| Formula | Space group | System | Theory | Atomic volume [Å³/atom] | experiment |
|---|---|---|---|---|---|
| cubic GdPdBi | F-43m | - | optB86b-vdW | 25.2 | - |
| orthorhombic Hf₃Co₆Al₂In | Immm | - | DFT-PBEsol | 13.7 | - |
| La3MoO7 | Cmcm | - | r2SCAN+U | 15.1 | - |
| cubic PbF₃ | Fm-3m | - | DFT-r2SCAN | 22.7 | - |
| tetragonal Pd₆GaAl₂ | P4₂/mnm | - | DFT-r2SCAN | 14.4 | - |
| TiWN2 | P4/mmm | - | DFT-r2SCAN | 9.8 | - |
| D022 TaAl3 | I4/mmm | -1.5% biaxial strain in the (100) plane | PET-OMat-S (machine-learned potential) | 15.7 | unstrained TaAl3 (I4/mmm): volume = 15.75 Å³/atom (293 K, diffraction) |
| Ti3Nb3Ir2 | R32 | - | DFT-r2SCAN | 16.2 | - |